Calculated properties

- cubic Cr16 Mo1 Nb4 V3 (P-43m): PET-OMat-S (machine-learned potential) volume 13.4 Å³ per atom
- rhombohedral Mg13 S6 Se7 (R-3): r²SCAN volume 19.1 Å³ per atom
- Ti4AuZnC2 (P-6m2): r²SCAN volume 13.8 Å³ per atom
- rhombohedral Ga2 In5 Sb7 (R3m): GGA-PBEsol volume 32.9 Å³ per atom
- orthorhombic Co1 Ge1 Zr1 (Pnma), +1% biaxial strain in the (001) plane: MACE-MPA-0 (machine-learned potential) volume 15.8 Å³ per atom
- cubic uranium arsenide (Pm-3m): LDA volume 19.9 Å³ per atom [experiment: UAs (Fm-3m): volume = 23.96 Å³/atom (diffraction)]
- hexagonal Ag3 Li1 (P63/mmc): r²SCAN volume 16.6 Å³ per atom
- Hf2PdZn3 (Fmmm): r²SCAN volume 16.6 Å³ per atom
- rhombohedral Li1 S1 Sc1 Se1 (R3m): r²SCAN volume 21.3 Å³ per atom
- tetragonal C2 Fe1 Sc1 (P4/nmm): r²SCAN volume 10.4 Å³ per atom
- orthorhombic Ga2 Y1 Zn4 (Cmmm), at 5 GPa: HSE volume 16.5 Å³ per atom
- rhombohedral ordered PbS0.4Te0.6 (R-3m): r²SCAN volume 31.3 Å³ per atom
- triclinic B26 N27 Pt1 (P1): r2SCAN+rVV10 volume 9.0 Å³ per atom
- cubic As16 Au1 In15 (I-43m): r2SCAN+rVV10 volume 27.9 Å³ per atom
- orthorhombic Al4 Pt1 Rh2 (Cmmm): mBEEF volume 14.6 Å³ per atom
- tetragonal Ca1 Cl6 Sn1 Sr1 (P42nm): r2SCAN+rVV10 volume 30.7 Å³ per atom
- tetragonal Cl7 Cs3 V1 (P4/mbm): r2SCAN+U+rVV10 volume 31.2 Å³ per atom
- Cd4BeTe5 (I-4): HSE volume 32.2 Å³ per atom
- orthorhombic Bi3 Sc4 Se1 (Cmmm), P2/m order: GGA-PBEsol volume 24.6 Å³ per atom
- trigonal Hf1 N6 Ta1 Zr4 (P3m1): LDA volume 11.3 Å³ per atom
- monoclinic Na1 Pb2 Se4 Tl1 (P2/m): r2SCAN+rVV10 volume 26.6 Å³ per atom
- TiNi6In (P4/mmm): r²SCAN volume 12.0 Å³ per atom
- tetragonal Mo5 Ti2 V1 (I4/mmm): r²SCAN volume 15.2 Å³ per atom
- orthorhombic CH4N4O2 (Fdd2): r2SCAN+rVV10 volume 8.3 Å³ per atom [experiment: volume = 8.92 Å³/atom (diffraction)]
- cubic Au1 Sc1 (Pm-3m): GGA-PBEsol volume 18.9 Å³ per atom [experiment: volume = 19.14 Å³/atom (diffraction)]
- orthorhombic ordered Sr3Si0.5Ge0.5O (Imm2): HSE volume 25.6 Å³ per atom
- monoclinic hafnium tungstate (C2/c): r2SCAN+rVV10 volume 12.5 Å³ per atom
- cubic As1 Cl6 Rb1 (F-43m): r2SCAN+rVV10 volume 28.9 Å³ per atom
- monoclinic Cu3 F12 Hg1 Rb2 (C2/m): r²SCAN volume 14.8 Å³ per atom
- monoclinic La4 Mn5 O22 Si4 (C2/m): r2SCAN+U volume 12.0 Å³ per atom
- orthorhombic ordered GaAs0.25Sb0.75 (Pmm2): optB88-vdW volume 28.3 Å³ per atom
- monoclinic Ir1 Mg2 O4 (C2/m): r²SCAN volume 10.0 Å³ per atom